Ca₂ScTaO₆ [#14], (101̄) face by DFT-r2SCAN => H adsorption energy at an anion site 0.55 eV
dipotassium magnesium dicarbonate [#166] by DFT-PBE => atomic volume 12.7 Å³ per atom
C₁₆H₈O₈Th [#15] by r2SCAN+rVV10 shifted to the HSE06 gap => zero-frequency electronic refractive index 1.71, high-frequency dielectric constant ε∞ 2.92, optical constant n at 589 nm 1.76, zero-frequency electronic birefringence Δn(0) 0.193, birefringence (λ = 589 nm) 0.210, constringence 18
Rb2Zn3SiP4 [C222] by r2SCAN+rVV10 => density 3.91 g/cc, energy above the convex hull of competing phases 14 meV/atom, E_coh per atom 3.05 eV per atom
mercury(II) iodide [#141] by HSE06+D3 => a-axis lattice constant 8.931 angstrom, unit cell dimension c 25.35 angstrom, density 5.971 g/cc, average nearest-neighbor distance 2.816 angstrom, mean layer spacing 6.337 angstrom; vs observed: a = 8.786, c = 24.667 Å (200 K, diffraction); HgI2 (tetragonal, P42/nmc): density 6.364 g/cm³ (X-ray density)
Sr2AuIn [P4/mmm] by DFT-r2SCAN => occupation n_5d per Au atom 9.9, barycentre of the filled part of the Au 5d band referenced to the Fermi energy -4.38 eV, occupation n_5s per In atom 1.6, barycentre of the filled part of the In 5s band referenced to the Fermi energy -5.06 eV, occupation n_5p per In atom 2.8, barycentre of the filled part of the In 5p band referenced to the Fermi energy -1.11 eV
LaFe₂Si [#166] by DFT-r2SCAN => elastic stiffness C11 222 GPa, elastic stiffness C12 71.1 GPa, elastic stiffness C13 43.3 GPa, elastic stiffness C33 134 GPa, elastic stiffness C44 17.4 GPa, elastic stiffness C14 -0.8 GPa
CdZn2SSe2 [I-4m2] by DFT-PBEsol => wavenumber of the lowest-lying optical phonon at the Brillouin zone centre (negative if imaginary) 46.50 cm⁻¹
CaMoO4 [P4/nbm] by DFT-HSE06 => calculated bandgap 4.36 eV; vs observed: CaMoO4 (tetragonal scheelite, I41/a): band gap 3.79 eV (powder, UV-vis diffuse reflectance)
Mn₇C₃ [#62] by DFT-r2SCAN => average interband contribution to Im(ε) in the 800–2500 nm range 34
KHgF₃ (110) (Pm3̄m) grown on zirconia (110) (Fm3̄m) by r2SCAN+rVV10 => work of separation 1.82 J m⁻², shortest interatomic distance across the interface 2.03 angstrom, interface dipole 1.06 eV
Ce₂PbC₂ [#15] by r2SCANh (remark: the magnetic order is undecided) => largest site-resolved magnetic moment 0.91 Bohr magnetons, volume magnetization μ0M 0.00 T, ferromagnetic stabilization energy relative to the lowest competing magnetic order -8 meV per magnetic atom
DyZn₅ [#191] by DFT-r2SCAN (remark: 4f moments left out) => magnetic moment per atom 0.00 μB per atom
zinc perrhenate [#164] by HSE06 with spin-orbit coupling where it matters, averaged at 300 K, over all directions => ⟨mh*⟩ (HSE06) 3.75 m_0
Mg₂Hf₂HgB₇ [#164] by DFT-r2SCAN => ΔEf -0.61 eV per atom
W4Cr5 [I4/mmm] by DFT-r2SCAN => magnetic moment per atom 0.00 μB per atom